compound  space group  case  method  remark  result  experimental value
La2Pt3ZnAl4  P-4m2  -  r²SCAN  -  mean Bader basin volume (La) 21.5 Å³; mean Bader basin volume (Pt) 33.1 Å³; mean Bader basin volume (Zn) 19.7 Å³; mean Bader basin volume (Al) 8.6 Å³  -
monoclinic Ag₂CO₃  -  S dopant on an O site (S_O), 2e site (0.97, 0.25, 0.96), in equilibrium with the decomposition products of the host  r2SCAN with HSE06 band edges  -  formation energy with Fermi level in mid gap 3.99 eV  -
Ca₂AlO₃Br  P4/nmm  -  a photodiode's simulation (drift-diffusion, with HSE06's gap and AMSET on r2SCAN's bands)  -  photodiode bandwidth 1.30 GHz; bandwidth-efficiency product 1.17 GHz; saturation current density 322.3 A/cm²; quantum efficiency at 193 nm 90 %  -
amorphous Ge36As20Se44  -  -  r2SCAN with HSE06's shift  a learned potential made the glass  refractive index at 1550 nm 3.249  -
LaRh₂IrAl₄  R3̄m  -  r²SCAN  metallic, and in good metals electrons carry most of the heat  bulk over shear modulus 1.70; longitudinal sound speed 5.26 km/s; transverse sound speed 3.02 km/s; mean sound speed 3.35 km/s; Debye temperature 384 K; minimum lattice thermal conductivity 0.93 W/(m K)  -
La₆Ru₂Sn  C2/m  -  r²SCAN  -  field gradient Vzz (Ru) 11.4 ×10²¹ V/m²; field gradient's asymmetry (Ru) 0.33; quadrupole coupling size (Ru) 127 MHz; highest NQR line (Ru) 37.3 MHz; field gradient Vzz (Sn) -4.63 ×10²¹ V/m²; field gradient's asymmetry (Sn) 0.49  -
PtGe  P6₃/mmc  -  TM  doubtful: the cell isn't fully relaxed  formation energy -0.42 eV per atom  PtGe (Pnma): formation enthalpy = -91 kJ/mol, or -0.47 eV per atom (by direct synthesis calorimetry)
Ca₄Pd₄Si₃  C2/c  -  r²SCAN  -  elastic constant (C46) 9.3 GPa  -
Sr₂Ag₇Al₃  P2/m  -  r²SCAN  -  width of hyperbolic range 0.00 eV; mean interband ε2 from 800 to 2500 nm 31  -
W₂MoMn₅B₂  P4/mbm  -  r²SCAN  -  nearest neighbours (Mn–B) 2.12 Å; nearest neighbours (Mo–Mn) 2.50 Å; nearest neighbours (W–B) 2.52 Å  -
Y₃CuSiSe₇  P6₃  -  r²SCAN  -  rms displacement along one axis at 298 K (Y) 0.098 Å; rms displacement along one axis at 298 K (Cu) 0.123 Å; rms displacement along one axis at 298 K (Si) 0.087 Å; rms displacement along one axis at 298 K (Se) 0.092 Å  -
P63/mmc RhTe(10-10) on P63mc InN(11-20)  -  -  r2SCAN+rVV10  -  shortest distance across 2.05 Å; interface dipole 0.151 eV  -
CsScCl₃  P6₃/mmc  -  r2SCAN+rVV10  -  states at the Fermi level per eV per atom of its element (Sc 3d) 1.37; states at the Fermi level per eV per atom of its element (Cl 3p) 0.047  -
melt-quenched amorphous La₀.₅₄Si₀.₂₈Ta₀.₁₈O₁.₈₂  -  -  r2SCAN+rVV10  a learned potential made the glass  density 5.774 g/cm³; Young's modulus 81.435 GPa; mean coordination of the cations 6.075; mean bond length 2.256 Å; formation energy -3.473 eV/atom  -
double perovskite Sr₂YNbO₆  -  holes  HSE06+SOC  The holes are so heavy that they may hop rather than move in bands, which the calculation assumes  Seebeck coefficient at 300 K (doping 1e+18 per cm³) 810 μV/K; Seebeck coefficient at 300 K (doping 1e+19 per cm³) 612 μV/K; Seebeck coefficient at 300 K (doping 1e+20 per cm³) 413 μV/K; Seebeck coefficient at 300 K (doping 1e+21 per cm³) 214 μV/K  -
ZrTiO2  P-6  -  r²SCAN  -  formation energy -2.81 eV per atom  -
CsTl2CuBr5  I4/mcm  -  r2SCAN+rVV10  -  nearest neighbours (Cu–Br) 2.39 Å; nearest neighbours (Tl–Br) 3.20 Å; nearest neighbours (Cs–Br) 3.70 Å  -
Ba₃Fe₂NbO₉  P3̄m1  -  r2SCAN+U  -  vibrational free energy (50 K) 52 meV/atom; vibrational free energy (100 K) 50 meV/atom; vibrational free energy (200 K) 39 meV/atom; vibrational free energy (298 K) 20 meV/atom; vibrational free energy (600 K) -79 meV/atom; vibrational free energy (1000 K) -268 meV/atom  -
L12 PdAu₃  -  -  r2SCAN+D4  -  formation energy -0.09 eV per atom  PdAu3 (alloy, Fm-3m): formation enthalpy = -32 kJ/mol, or -0.082 eV/atom (298 K, direct reaction calorimetry)
ZrSi₂(010) (Cmcm)/Ga(001) (Cmce) interface  -  -  r2SCAN+rVV10  -  work of separation 2.41 J/m²; shortest distance across 2.79 Å; contact potential -0.233 eV  -
defect chalcopyrite CdGa₂Se₄  I4̄  at 600 kelvin  r2SCAN+rVV10  -  cubic forces at classical thermal displacements percent of harmonic 26; four phonon percent of heat carrying phonons scattering 17; tunnelling percent of conductivity 4  -
LaPtPb₂Si  I4mm  [110] axis strained uniaxially by +1.2%  HSE12  -  computed band gap 0.00 eV  -
2H-SiC  P63mc  B on C's site  r2SCAN with HSE06 band edges  -  emission width at 300 K (electron capture at charge 0) 0.35 eV  -
Al₂CrO₅  Cmcm  -  r2SCAN+SOC  -  orbital moments (spins along c, Cr) -0.031 μB; orbital moments (spins along [1 0.01 0], Cr) -0.031 μB  -
YNi₂Zn  P6₃/mmc  -  r²SCAN  -  interband ε2 (0.5 eV) 107; interband ε2 (0.75 eV) 48; interband ε2 (1 eV) 24; interband ε2 (1.25 eV) 19; interband ε2 (1.5 eV) 18; interband ε2 (2 eV) 18  -
Ag₂AuZn₈  C2/m  -  r²SCAN  -  unscreened plasma energy of free electrons 6.37 eV; least unscreened plasma energy over polarisations 5.46 eV; lowest plasmon 10.91 eV; plasmonic quality −ε1/ε2 at 633 nm 0.68; sunlight absorbed by an opaque piece 23 %; daylight through a 10 nm film 15 %  -
tetragonal rutile VO₂  -  under an applied pressure of 5 GPa  PBEsol  -  lowest optical phonon at the zone centre (negative if imaginary) -228.7 cm⁻¹  -
Eu2CuGe4O12  P-1  -  HSE06  -  computed least direct gap 3.10 eV  -
Ni₃PdAs₄  P3̄m1  -  r²SCAN  -  volume 14.9 Å³ per atom  -
Ni₅O₈  R3̄m  S dopant on an O site (S_O) (3-fold site), sublattice concentration 1/16  HSE06  -  net spin moment of the cell 8 μB; largest spin moment on one atom 1.770 μB  -
HfNb₃Se₂  C2/m  (001)-oriented surface  r2SCAN+rVV10  -  surface energy 0.59 J/m²  -
Bi₂Se₃  C2/m  -  r2SCAN+rVV10 shifted to the HSE06 gap  -  computed onset above band gap 0.13 eV; onset of direct absorption at 10 per μm 1.81 eV; direct absorption at 589 nm 17 per μm; efficiency of an ideal solar cell 0.5 μm thick by direct absorption 29.6 %  -